Computed values

Calculations on tetragonal Fe2B (space group I4/mcm) with HSEsol yield a Fe spin moment of 2.75 μ_B. Experiment gives it an ordered moment of 1.9 μB (tetragonal CuAl2-type, for Fe). With r2SCAN-L, we obtain for Al2Fe3Si4 (space group Cmcm) a Fe spin moment of 0.00 μ_B. Calculations on lawrencite (FeCl2) (space group R-3m) with r2SCAN+D3 (remark: D3 may have made this false) yield a Fe spin moment of 3.53 μ_B. When it is measured, the ordered moment is 4.4 μB (hexagonal, for Fe, neutron diffraction).